Simulation summary

r2SCAN+rVV10 gives Ba₃InN [#12] a d ln M/d ln V of 0.22 and a hydrostatic bulk modulus of 20.7 GPa.
DFT-r2SCAN predicts that Ta₅CrRu₄ [#123] has a d ln M/d ln V of -2.94 and a hydrostatic bulk modulus of 256 GPa.
DFT-r2SCAN predicts that MgV₄Rh₅ [#123] has a d ln M/d ln V of 2.61 and a hydrostatic bulk modulus of 195 GPa.
r2SCAN+U predicts that La₃MgTi₄O₁₂ [#1] has a d ln M/d ln V of 0.62 and a hydrostatic bulk modulus of 167 GPa.
DFT-r2SCAN predicts that VMnCoIr [#47] has a d ln M/d ln V of 0.41 and a hydrostatic bulk modulus of 218 GPa.
DFT-r2SCAN predicts that GdPd₂Ga [#62] has a d ln M/d ln V of 0.01 and a hydrostatic bulk modulus of 113 GPa.
r2SCAN+rVV10 predicts that La₃ScSb₂ [#71] has a d ln M/d ln V of 2.09 and a hydrostatic bulk modulus of 54.1 GPa.
DFT-r2SCAN gives Zr₄Zn₂C [#227] a d ln M/d ln V of 0.40 and a hydrostatic bulk modulus of 130 GPa.
DFT-r2SCAN predicts that Ti4SnS8 [R-3m] has a d ln M/d ln V of 13.4 and a hydrostatic bulk modulus of 37.9 GPa.
DFT-r2SCAN predicts that Mn₃Sn [#225] has a d ln M/d ln V of 0.66 and a hydrostatic bulk modulus of 76.7 GPa. Experiment gives Mn3Sn (hexagonal kagome, antiferromagnetic, P63/mmc) a bulk modulus of 64.5 GPa (single crystal, 300 K, resonant ultrasound spectroscopy).
DFT-r2SCAN gives GdYO2 [P63/mmc] a d ln M/d ln V of 0.11 and a hydrostatic bulk modulus of 107 GPa.
DFT-r2SCAN predicts that Ti₅VRh₄ [#123] has a d ln M/d ln V of 3.61 and a hydrostatic bulk modulus of 183 GPa.
DFT-r2SCAN predicts that Hf₂FeIr [#123] has a d ln M/d ln V of 2.46 and a hydrostatic bulk modulus of 184 GPa.
DFT-r2SCAN predicts that Ca₈In₂Ga [#12] has a d ln M/d ln V of 1.09 and a hydrostatic bulk modulus of 27.2 GPa.
DFT-r2SCAN predicts that LaFe₂Al [#51] has a d ln M/d ln V of 0.72 and a hydrostatic bulk modulus of 66.9 GPa.
DFT-r2SCAN predicts that MnRuRhGe [#216] has a d ln M/d ln V of 0.41 and a hydrostatic bulk modulus of 220 GPa.
DFT-r2SCAN predicts that Nb₄W₃Mn [#123] has a d ln M/d ln V of 3.88 and a hydrostatic bulk modulus of 193 GPa.
DFT-r2SCAN predicts that skutterudite EuRu₄P₁₂ has a d ln M/d ln V of 0.10 and a hydrostatic bulk modulus of 170 GPa.
r2SCAN+U gives Sr₂CoPdO₅ [#36] a d ln M/d ln V of -0.06 and a hydrostatic bulk modulus of 78.0 GPa.
DFT-r2SCAN gives MnNi₄ [#71] a d ln M/d ln V of 0.55 and a hydrostatic bulk modulus of 187 GPa.
DFT-r2SCAN predicts that HfNi₂B₄ [#71] has a d ln M/d ln V of 5.55 and a hydrostatic bulk modulus of 248 GPa.
DFT-r2SCAN predicts that Y₂CoNiZn [#44] has a d ln M/d ln V of 2.46 and a hydrostatic bulk modulus of 87.5 GPa.
DFT-r2SCAN predicts that RuZn₇ [#225] has a d ln M/d ln V of 10.9.